Calculations on Ti3Ga2 [P4/mbm] with DFT-r2SCAN yield a log moment slope with log volume of 1.42 and a hydrostatic bulk modulus of 121 GPa.

Calculations on Al3V2Ti2 [Cmmm] with DFT-r2SCAN yield an absorption of a small sphere in water (400 to 700 nm) of 14 μm²/μm³ and an absorption of a small sphere in water (700 to 1350 nm) of 4.7 μm²/μm³.

With r2SCAN with HSE06 band edges, we obtain for S_Se in Ag2B2SeS3 [C2] (under the most favorable growth conditions for the defect) (remark: further charges may be stable; Its formation energy is below zero at every Fermi level, so either the crystal takes up this defect in bulk, or a competing phase that would limit it isn't listed) a formation energy with Fermi level in mid gap of -0.22 eV.

Calculations on Zn3AgNi2 [P4/mmm] with DFT-r2SCAN (remark: metallic, and in good metals electrons carry most of the heat) yield a bulk over shear modulus of 2.90, a longitudinal sound speed of 4.73 km/s, a transverse sound speed of 2.30 km/s, a mean sound speed of 2.58 km/s, a Debye temperature of 328 K and a minimum lattice thermal conductivity of 0.94 W/(m K).

Calculations on HoNbO4 [C2/c] (at 300 K) with DFT-r2SCAN yield a lattice thermal conductivity within one 100 nm grain (a) of 4.0 W/(m K), a lattice thermal conductivity within one 100 nm grain (b) of 3.1 W/(m K) and a lattice thermal conductivity within one 100 nm grain (c) of 4.3 W/(m K).

Calculations on defect chalcopyrite Ga2MnSe4 with DFT-HSE06 yield a largest atomic moment of 4.42 μB, a magnetisation of 0.00 T and a lead of parallel spins over the best other order of -4 meV per magnetic atom. As measured, it has an ordered moment of 4.8 μB (for Mn, neutron powder diffraction at 4.2 and 3 K).

With DFT-r2SCAN, we obtain for Ti2ThO6 [C2/c] a nearest neighbours (Ti–O) of 1.86 Å and a nearest neighbours (Th–O) of 2.32 Å.

With DFT-r2SCAN, we obtain for MnCaTe2 [P4/nmm] a volume of 32.0 Å³ per atom.

With mTASK, we obtain for LuO2 [P-1] (at the lattice parameters of LaO2) (remark: doubtful: a control may not isolate what it is meant to, or may not be quite as described) a density of states within about 0.2 eV of the Fermi level of 0.293 states/eV per atom.

With DFT-r2SCAN, we obtain for AlCd2AgS4 [I-42m] an electron mass (in the ab plane) of 0.22 m_e and an electron mass (along c) of 0.21 m_e.

With PBEsol+DMFT, we obtain for Sn4Fe [P4/mcc] a largest lasting moment of a d shell in the paramagnet of 0.457 μB, a largest instantaneous moment of a d shell of 1.766 μB and a mass enhancement of the quasiparticles of 1.464.

With DFT-r2SCAN, we obtain for Ga6Mg2La [Immm] an electrons per atom (filled shells, Ga 4p) of 2.4 and a band centre from the Fermi level (filled shells, Ga 4p) of -3.11 eV.

Calculations on GaZr4C3 [P6_3/mmc] with DFT-r2SCAN yield an interband ε2 (0.5 eV) of 33, an interband ε2 (0.75 eV) of 27, an interband ε2 (1 eV) of 25, an interband ε2 (1.25 eV) of 20, an interband ε2 (1.5 eV) of 21 and an interband ε2 (2 eV) of 17.

With DFT-PBEsol, we obtain for Au3Cd2Si [R-3m] (at the lattice parameters of Cd2Ni3Si) (remark: without LO-TO splitting) a top optical phonon of 602 cm⁻¹.

Calculations on AlHg2CuTe4 [Pmn2_1] with HSE06+SOC yield a undoped Seebeck coefficient (600 K) of -507 μV/K and a undoped Seebeck coefficient (900 K) of -345 μV/K.

Calculations on Ag2GeS3 [Cmc21] with DFT-r2SCAN yield a highest polar longitudinal frequency of 438 cm-1.

Calculations on Cu2GeTeSe2 [Imm2] with DFT-r2SCAN yield a permittivity at 633 nm (ε1) of 8.4 and a permittivity at 633 nm (ε2) of 6.0.

Calculations on NpCm2O6 [P-3m1] with DFT-r2SCAN yield an energy above hull of 0.0 meV/atom, a cohesive energy of 6.60 eV/atom, a density of 11.24 g/cm³, a net moment of 0.00 μB per formula unit and a formation energy with spin-orbit coupling of -3.390 eV/atom.

Calculations on Cu2PdBa [R3m] with DFT-r2SCAN yield an interband ε2 (0.5 eV) of 38, an interband ε2 (0.75 eV) of 25, an interband ε2 (1 eV) of 12, an interband ε2 (1.25 eV) of 11, an interband ε2 (1.5 eV) of 11 and an interband ε2 (2 eV) of 8.7.

With DFT-r2SCAN, we obtain for Fe2SrOS2 [Pmmn] a vibrational free energy (50 K) of 42 meV/atom, a vibrational free energy (100 K) of 39 meV/atom, a vibrational free energy (200 K) of 24 meV/atom, a vibrational free energy (298 K) of -1 meV/atom, a vibrational free energy (600 K) of -118 meV/atom and a vibrational free energy (1000 K) of -332 meV/atom.

With DFT-r2SCAN, we obtain for BiZnAu5 [P4/mmm] a unscreened plasma energy of free electrons of 5.94 eV, a least unscreened plasma energy over polarisations of 5.66 eV, a plasmonic quality −ε1/ε2 at 633 nm of 1.4, a sunlight absorbed by an opaque piece of 22 %, a daylight through a 10 nm film of 28 % and a width of hyperbolic range of 0.00 eV.

With the study of doping limits (r2SCAN, against HSE06's band edges), we obtain for NbInO4 [P2/c] a n-type doping limit below the conduction-band bottom of 0.27 eV.

With r2SCAN+SOC, we obtain for negative charge carriers (e⁻) in Al2AuCuTe4 [I-4] a highest power factor over relaxation time (300 K) of 13 ×10¹⁰ W/(m K² s), a highest power factor over relaxation time (600 K) of 44 ×10¹⁰ W/(m K² s) and a highest power factor over relaxation time (900 K) of 75 ×10¹⁰ W/(m K² s).

With r2SCAN+rVV10, we obtain for Y3LaCa4Se8 [R-3m] a shear modulus of 41.6 GPa, a Young's modulus of 104 GPa, a Poisson ratio of 0.24, a density of 4.96 g/cm³, a hydrostatic bulk modulus of 67.3 GPa and a universal anisotropy index of 1.2.